Simulation summary

r2SCAN gives MoTiC$_2$ (space group R-3m) a K$_0$ of 310 GPa.
PBEsol predicts that TiSiRu$_2$ (space group P4/mmm) has a K$_0$ of 264 GPa.
As measured, Na (Im-3m) has a bulk modulus of 6.8 GPa (experimental value quoted from Kittel's table). optB88-vdW predicts that Na (space group Im-3m) has a K$_0$ of 10 GPa.
PET-OMat-S (machine-learned potential) predicts that TiWN (space group P3m1) has a K$_0$ of 237 GPa.
Experiment gives Li3P (hexagonal Na3As-type, P63/mmc) a bulk modulus of 30 GPa (powder, 300 K, XRD pressure-volume data). PBEsol gives hexagonal Li3P (space group P63/mmc) (+1.5% biaxial strain in the (11-20) plane) a K$_0$ of 37 GPa.
r2SCAN+rVV10 gives PtCdCl$_6$ (space group R-3) a K$_0$ of 42 GPa.
PBEsol predicts that AlIn$_2$Sb$_2$As (space group I-4m2) has a K$_0$ of 50 GPa.
Measurements on Al3Ti (I4/mmm) find a bulk modulus of 97 GPa (ultrasonic pulse echo). PET-OMAD-S (machine-learned potential) predicts that Al$_3$Ti (space group Fmmm) has a K$_0$ of 100 GPa.
PET-OMat-S (machine-learned potential) gives Ag$_2$YB$_2$C (space group I4/mmm) a K$_0$ of 129 GPa.
PBE predicts that FeSi-type OsSi has a K$_0$ of 210 GPa.
r2SCAN+rVV10 predicts that BiAuCaBa (space group F-43m) (NSP calculation) has a K$_0$ of 40 GPa.
As measured, TaB2 (P6/mmm) has a bulk modulus of 336.3 GPa (AlB2-type hexagonal, powder, equation of state from high-pressure X-ray diffraction). PET-OMAD-S (machine-learned potential) predicts that AlB2-type TaB$_2$ (space group P6/mmm) has a K$_0$ of 268 GPa.
Measurements on CaSO4 (Cmcm) find a bulk modulus of 56.1 GPa (anhydrite, adiabatic). PBEsol gives anhydrite (CaSO$_4$) (space group Cmcm) a K$_0$ of 66 GPa.
r2SCAN+rVV10 predicts that CdBaNa$_2$P$_2$ (space group Pmc2$_1$) has a K$_0$ of 31 GPa.
MACE-MPA-0 (machine-learned potential) predicts that AlVN$_2$ (space group P-4m2) has a K$_0$ of 155 GPa.
r2SCAN+rVV10 predicts that TlV$_3$O$_{12}$Se$_2$ (space group P6$_3$) has a K$_0$ of 46 GPa.